Computed values

| formula | space group | system | theory | result | experiment |
|---|---|---|---|---|---|
| PtF4 | I41md | - | HSEsol | volume 12.8 Å³/atom | PtF4 (Fdd2): volume = 12.71 Å³/atom (293 K, diffraction) |
| CrRh3Zn2 | Cmmm | - | r2SCAN | volume 13.3 Å³/atom | - |
| LaCuS<sub>2</sub> | P2<sub>1</sub>/c, no. 14 | n-type conduction | r2SCAN+SOC | highest power factor over relaxation time (with a coefficient of at least 100 microvolt per K, 300 K) 4.9 ×10¹⁰ W/(m K² s) | - |
| Ni<sub>8</sub>Ge<sub>2</sub>B<sub>3</sub> | Pmmn, no. 59 | - | r2SCAN | formation energy -0.30 eV/atom | - |